Ag2HfVO5 [R-3] by r2SCAN+U -> energy of formation -2.20 eV/atom
RbY(TeO3)2 [Pnma] by BLYP -> energy of formation -1.93 eV/atom
Ti4WIr3 [I4/mmm] by r²SCAN -> energy of formation -0.80 eV/atom
ordered Ag2Al0.5Ga0.5 [Pmc21] by HSE06 (remark: doubtful: it includes the strain energy of another functional's geometry) -> energy of formation -0.04 eV/atom
ordered In0.5Ga1.5S3 [P1] by r2SCAN+rVV10 -> energy of formation -0.80 eV/atom
Ga3PNSb [P3m1] by LDA -> energy of formation -0.09 eV/atom
MgTiAuCu [F-43m] by HSE06 (remark: doubtful: it includes the strain energy of another functional's geometry) -> energy of formation -0.28 eV/atom
BaPd4P2 [P42/mnm] by r²SCAN -> energy of formation -0.71 eV/atom
Ti3BO [R-3m] by r²SCAN -> energy of formation -1.49 eV/atom
rock salt zirconium mononitride by r²SCAN -> energy of formation -1.94 eV/atom; vs experimental value: formation enthalpy = -367.8 kJ/mol (powder, combustion calorimetry)
CoNi2In5 [C222] by r²SCAN -> energy of formation -0.10 eV/atom
Mg4Pt3In [P4/mmm] by LDA (remark: doubtful: it includes the strain energy of another functional's geometry) -> energy of formation -0.68 eV/atom
RbLiHgF4 [P21/m] by r²SCAN -> energy of formation -2.41 eV/atom
C8H7NO4S [P-1] by r2SCAN+rVV10 -> energy of formation -0.26 eV/atom
BeMn3Se4 [R3m] by PBEsol (remark: not the ground state) -> energy of formation -0.27 eV/atom
Sr5CaAg4Li2 [C2/m] by LDA -> energy of formation -0.18 eV/atom
CrFe2Ir [I-4m2] by r²SCAN -> energy of formation -0.09 eV/atom
Mg2SnS2Te [P3m1] by r²SCAN -> energy of formation -1.00 eV/atom
NaAuI2 [R-3m] by r2SCAN+rVV10 -> energy of formation -0.63 eV/atom
CaSnS3 [P21/c] by r2SCAN+rVV10 -> energy of formation -1.20 eV/atom
CrNb10VAsTe15 [Pm] by r²SCAN -> energy of formation -0.54 eV/atom
C11H11NO4 [P21] by r2SCAN+rVV10 -> energy of formation -0.35 eV/atom
K3ErSb2O6 [P-3m1] by r²SCAN -> energy of formation -2.20 eV/atom
In2AlAsSe3 [P1] by r2SCAN+rVV10 -> energy of formation -0.67 eV/atom